- ordered Sc0.25Al0.75N [Amm2, #38]: HSE06 theoretical lowest direct bandgap 4.38 eV
- Sr2MgBiSb [Cmc21]: HSE06 theoretical lowest direct bandgap 1.36 eV, theoretical SOC-corrected band gap 0.79 eV, theoretical direct gap Eg,dir with spin-orbit coupling included 0.99 eV
- C13H14N2 [P-1, #2]: HSE06 theoretical lowest direct bandgap 3.88 eV, theoretical SOC-corrected band gap 3.88 eV
- RbZnTiCl6 [C2, #5]: HSE06 theoretical lowest direct bandgap 2.84 eV
- NaAg2ZnBr6 [C2/c, #15]: HSE06 theoretical lowest direct bandgap 0.16 eV
- Mg3InGaO6 [R3m]: HSE06 theoretical lowest direct bandgap 3.89 eV, theoretical SOC-corrected band gap 3.79 eV
- Ag3TeF7 [Cmc21, #36]: r2SCAN theoretical lowest direct bandgap 2.56 eV, theoretical SOC-corrected band gap 2.40 eV
- C15H14N2 [Fdd2, #43]: HSE06 theoretical lowest direct bandgap 3.00 eV, theoretical SOC-corrected band gap 2.94 eV
- ordered ZnTe0.25Se0.75 [I-42m, #121]: HSE06 theoretical lowest direct bandgap 2.17 eV, theoretical SOC-corrected band gap 1.98 eV, density ρ 5.29 g/cc, energy relative to competing phases 15 meV/atom
- (NH4)2Ni(SO4)2·6H2O [P21/c, #14]: HSE06 theoretical lowest direct bandgap 6.67 eV
- Rb2NaNbOF5 [I4mm]: r2SCAN theoretical lowest direct bandgap 1.80 eV
- CaAu2F12 [P-4m2, #115]: HSE06 theoretical lowest direct bandgap 3.79 eV
- LiHgZn3InS6 [Pm]: HSE06 theoretical lowest direct bandgap 2.48 eV, theoretical SOC-corrected band gap 2.47 eV
- Ca5PdO6 [C2/m]: HSE06 theoretical lowest direct bandgap 3.08 eV
- C18H12 [C2/c]: HSE06 theoretical lowest direct bandgap 3.18 eV, theoretical SOC-corrected band gap 3.10 eV [lab value: optical gap 3.3 eV (20 K, transmission EELS)]
- Ag2MoO4 (silver(I) molybdate) [Cm, #8]: r2SCAN theoretical lowest direct bandgap 2.31 eV [lab value: Ag2MoO4 (Fd-3m): optical gap 3.38 eV (the highest of five samples, the lowest being 3.30 eV, at an unstated temperature, by diffuse reflectance, on a powder)]
- EuF2 (europium difluoride) [Fm-3m, #225]: HSE06 theoretical lowest direct bandgap 2.51 eV, theoretical SOC-corrected band gap 2.40 eV
- In4TeSe2 [Pnnm]: HSE06 theoretical lowest direct bandgap 0.55 eV
- Y4MgRh3O12 [P-1, #2]: HSE06 theoretical lowest direct bandgap 0.27 eV
- MgGe2S2 [P-3m1, #164]: HSE06 theoretical lowest direct bandgap 1.33 eV, theoretical SOC-corrected band gap 1.17 eV
- Sc2Zr8O19 [P-4m2, #115]: HSE06 theoretical lowest direct bandgap 4.25 eV, theoretical SOC-corrected band gap 4.13 eV
- Ga2SiSe [I-42d, #122]: HSE06 theoretical lowest direct bandgap 1.84 eV
- Ba3PbSe4 [Pm-3m]: HSE06 theoretical lowest direct bandgap 2.09 eV
- YMoB4 [Pbam, #55]: HSE06 theoretical lowest direct bandgap 0.64 eV [lab value: band gap 0.28 eV (resistivity vs temperature)]